Calculated properties

We ran r2SCAN with spin–orbit coupling on Y4SeS5 (#71) and found that its valence-band spin splitting Δv is 0.00 meV, its k-linear spin-splitting coefficient of the valence band is 0.00 eV Å, its conduction band spin-splitting energy is 0.00 meV and its coefficient α of the linear-in-k spin splitting in the conduction band is 0.00 eV Å. When H in an interstitial position in NASICON NaSn2(PO4)3 (#167) is calculated with r2SCAN with HSE06 band edges, the ZPL energy for hole capture by the -1 charge state is 3.46 eV and the relaxation energy for hole capture in charge state -1 is 2.59 eV. We ran r2SCAN on BaMgAg2Zn (#44) and found that its mean Bader charge on barium atoms is 1.21 e, its mean Bader charge on magnesium atoms is 1.33 e, its mean Bader charge on silver atoms is -0.90 e and its mean Bader charge on zinc atoms is -0.74 e. We ran r2SCAN+U+rVV10 on kremersite ((NH4)2FeCl5·H2O) and found that its number of 2p electrons per nitrogen atom in filled states is 4.2, its N 2p-band center vs. VBM (occupied states) is -7.57 eV, its number of 1s electrons per hydrogen atom in filled states is 0.4, its H 1s-band center vs. VBM (occupied states) is -7.60 eV, its number of 3d electrons per iron atom in filled states is 5.7 and its Fe 3d-band center vs. VBM (occupied states) is -5.84 eV. When LiY(CN2)2 (#60) is calculated with r2SCAN, the K/μ is 2.62, the longitudinal sound velocity vL is 4.65 km s⁻¹, the S-wave velocity VS is 2.34 km s⁻¹, the average sound velocity is 2.62 km s⁻¹, the Debye characteristic temperature is 331 K and the minimum lattice contribution to the thermal conductivity is 0.93 W/m·K. We ran r2SCAN+U on CaFe2NpO6 (#1) and found that its Np atomic magnetic moment μ(Np) is 1.18 Bohr magnetons. When InSb3STe2Se3 (#8) is calculated with evGW@r2SCAN, the computed energy band gap is 0.6 eV. When Ba2Mg12Zn5 (#166) is calculated with r2SCAN, the average volume of barium atoms by Bader partitioning is 30.9 Å^3, the average volume of magnesium atoms by Bader partitioning is 13.6 Å^3 and the average volume of zinc atoms by Bader partitioning is 39.3 Å^3. When HgCdTe2 (#156) is calculated with r2SCAN+rVV10, the specific heat (300 K) is 0.172 J g⁻¹ K⁻¹. We ran r2SCAN on YIr2PdB (P4/mmm) and found that its Y 4d contribution to N(EF) in states per eV per Y atom is 0.046, its Ir 5d contribution to N(EF) in states per eV per Ir atom is 0.12, its Pd 4d contribution to N(EF) in states per eV per Pd atom is 0.19 and its B 2p contribution to N(EF) in states per eV per B atom is 0.11. We ran r2SCAN on CaLaGa3S7 (P21) and found that its max. EO coefficient rij is 1.76 pm/V, its largest EO figure of merit n³r is 21.5 pm/V and its largest electro-optic n³r normalised to the permittivity along the field is 1.59 pm/V. When KRhO2 (#194) is calculated with r2SCAN, the m*_DOS (electrons) is 4.8 m_e, the effective conduction band density of states (300 K) is 2.7e+20 per cm³, the energy offset of the second conduction band from the first is 0.07 eV, the effective hole mass is 5.4 m_e, the density of states effective mass of holes is 11 m_e and the effective valence band density of states (300 K) is 9.4e+20 per cm³. We ran r2SCAN on H in an interstitial position complexed with a substitutional Ag dopant in elemental silicon-I (remark: at or just beyond a band edge in HSE06) and found that its (2+/1+) CTL above the VBM is -0.18 eV and its (1-/2-) CTL above the VBM is 0.92 eV. When La5CuBi3 (#193) is calculated with r2SCAN+rVV10, the N(EF) is 0.79 per eV per atom. When TbAl3Cl12 (P3112) is calculated with r2SCAN+rVV10, the Al–Cl nearest-neighbor distance is 2.09 Å and the Tb–Cl nearest-neighbor distance is 2.74 Å. We ran r2SCAN+rVV10 on Na5Ce3Te8 (#166) and found that its computed energy band gap is 0.0 eV. We ran HSE06 on a learned potential's paths on Ba interstitial migration in BT4 (BaTi4O9) (#59) (ion charge: 2, path: the easiest) and found that its activation energy for migration is 3.28 eV. Measurements on Ce2CoSi3 (P6/mmm) find a volume of 19.89 Å³/atom (diffraction). When Ce2CoSi3 (#191) is calculated with r2SCAN, the volume is 20 Å³ per atom. When VCrSi4 (#3) is calculated with r2SCAN, the plasma frequency is 1.62 eV, the RMS Fermi velocity is 2.12 ×10⁵ m/s, the ρλ is 51.8 ×10⁻¹⁶ Ω m², the minimum plasma frequency is 1.24 eV, the maximum plasma frequency is 2.16 eV and the ρλ product along the best axis is 47.5 ×10⁻¹⁶ Ω m². When Cs2AsTe3 (#14) is calculated with r2SCAN+rVV10, the ρ_calc is 4.76 g/cc, the energy above the lowest-energy combination of other phases is 6 meV per atom and the atomisation energy per atom is 2.79 eV per atom. We ran r2SCAN with spin–orbit coupling on TaRhGe (#62) (remark: The undoped crystal's own electrons and holes change the coefficient by 10 μV/K or more up to 10²¹ per cm³ at 300 K, up to 10²¹ at 600 K and up to 10²¹ at 900 K, and the second set's often at heavier doping and lower temperature too. Those values hang on the overlap, and on giving electrons and holes the same relaxation time. HSE06 gives these bands no gap) and found that its thermopower S (undoped, c direction, 300 K) is 15 uV/K, its thermopower S (undoped, c direction, 600 K) is 5 uV/K and its thermopower S (undoped, c direction, 900 K) is -5 uV/K. We ran r2SCAN with spin–orbit coupling on mobile electrons in LaYO2 (#166) (remark: The undoped crystal's own electrons and holes change the coefficient by 10 μV/K or more up to 10²⁰ per cm³ at 300 K, up to 10²¹ at 600 K and up to 10²¹ at 900 K, and the second set's often at heavier doping and lower temperature too. Those values hang on the overlap, and on giving electrons and holes the same relaxation time. r2SCAN can close a real gap. HSE06 gives these bands no gap) and found that its S (900 K, doping 1e+18 cm⁻³) is -16 uV/K, its S (900 K, doping 1e+19 cm⁻³) is -16 uV/K, its S (900 K, doping 1e+20 cm⁻³) is -23 uV/K and its S (900 K, doping 1e+21 cm⁻³) is -62 uV/K. When Au4InGa2 (#166) is calculated with r2SCAN, the average volume of gold atoms by Bader partitioning is 23.7 Å^3, the average volume of indium atoms by Bader partitioning is 17.6 Å^3 and the average volume of gallium atoms by Bader partitioning is 15.4 Å^3. When Mg4PdGa3 (#123) is calculated with r2SCAN, the average volume of magnesium atoms by Bader partitioning is 6.1 Å^3, the average volume of palladium atoms by Bader partitioning is 30.4 Å^3 and the average volume of gallium atoms by Bader partitioning is 28.7 Å^3.